First-principles data

According to r²SCAN+rVV10, the rock-salt PaAs (100)/SnSe (010) (Cmcm) interface has a minimum interfacial distance of 2.82 angstrom and an interface dipole barrier of -0.409 eV.
At the r²SCAN+rVV10 with HSE06 band edges level, tetragonal W5Si3 (110)/hexagonal CdSe (11-20) (remark: this method failed a lab check: a barrier's change between two metals on one substrate) shows an electron injection barrier of -0.20 eV and a hole injection barrier of 1.66 eV.
According to r²SCAN+rVV10, CsYbInSe3 in Cmcm, orthorhombic has an Yb 5d projected DOS at the Fermi level (states/eV per Yb atom) of 0.022, an Yb 4f projected DOS at the Fermi level (states/eV per Yb atom) of 2.81, an In 5s projected DOS at the Fermi level (states/eV per In atom) of 0.13, an In 5p projected DOS at the Fermi level (states/eV per In atom) of 0.042 and a Se 4p projected DOS at the Fermi level (states/eV per Se atom) of 0.050.
At the MACE-MPA-0 (machine-learned potential) level, AgHTe in P21/m, monoclinic (on the lattice of NaHTe) (remark: without LO-TO splitting) shows a highest Γ-point phonon frequency of 1767 1/cm.
According to HSE06 with spin-orbit coupling, Ag2HgGeO4 in Fmm2, orthorhombic has a ΔEg (smallest vertical gap minus band gap, HSE06 with SOC) of 0.10 eV and a HSE06 band gap reduction due to spin-orbit coupling of 0.07 eV.
According to DFT-HSE06, a neutral Se vacancy (next to 3 Cr and 1 Cu) in CuCr5Se8 in I-4m2 (28-atom cell, from the pure elements) (remark: doubtful: it includes the strain energy of another functional's geometry) has an energy of formation of 1.74 eV.
At the DFT-r2SCAN level, lithium metaniobate in C2/c, monoclinic shows an electric field gradient (EFG) Vzz at niobium nuclei of 4.92 ×10²¹ V/m², a Nb-site field-gradient asymmetry parameter of 0.10, a magnitude of the Nb quadrupole coupling constant of 38.0 MHz and a Nb NQR frequency ν_NQR (highest line) of 6.33 MHz. In the lab, LiNbO3 (R3c) shows a quadrupole coupling of 22.02 MHz (for Nb, for ⁹³Nb).
According to r²SCAN+rVV10, C14H14N2Na2O5 in Pc, monoclinic has an energy above the hull (EAH) of 117 meV atom⁻¹, a cohesive energy (E_coh) of 4.99 eV/atom and a ρ_calc of 1.68 g/cm3.
According to r²SCAN+rVV10, Pnma Ir3Si4(100) on P4/nmm LaOF(001) has a minimum interfacial distance of 1.74 angstrom and an interface dipole barrier of 0.93 eV.
At the DFT-r2SCAN level, SrCu2ZnAl in Imm2, orthorhombic shows a width of the photon-energy range with hyperbolic dispersion of 0.00 eV and an avg. Im ε_inter for λ from 800 to 2500 nm of 35.
At the DFT-r2SCAN level, Ti4Cu3Ga2 in C2/m shows a maximum spin moment within an atomic sphere of 0.74 μ_B.
At the DFT-r2SCAN level, HfZr3 in Pmm2 shows a bulk modulus of 99 GPa.
At the r²SCAN+rVV10 level, C26H18Br2Cl2CuN4O6S2 in P-1, triclinic shows an enthalpy of formation of -0.13 eV/atom.
According to DFT-r2SCAN, RhPtAl in Pnma, orthorhombic has a Drude plasma energy ħΩ_p of 3.14 eV, a root-mean-square Fermi velocity of 3.25 ×10⁵ m/s, a ρ0 × λ of 18.7 ×10⁻¹⁶ Ω m², a minimum plasma frequency of 2.64 eV, a highest plasma frequency ωp in any direction of 3.62 eV and a resistivity × MFP along the best axis of 16.2 ×10⁻¹⁶ Ω m².
According to DFT-r2SCAN, EuCoOS in P63mc, hexagonal has a L* (CIELAB colour) of 43, a redness (a*) of 3, a b* (CIELAB color) of -4 and a chroma (C*ab) of 5.
According to r²SCAN+U+rVV10, Mn2ZrF8·6H2O in C2/c, monoclinic has a magnitude of the Zr quadrupole coupling constant of 24.0 MHz and a Zr NQR frequency ν_NQR (highest line) of 7.08 MHz.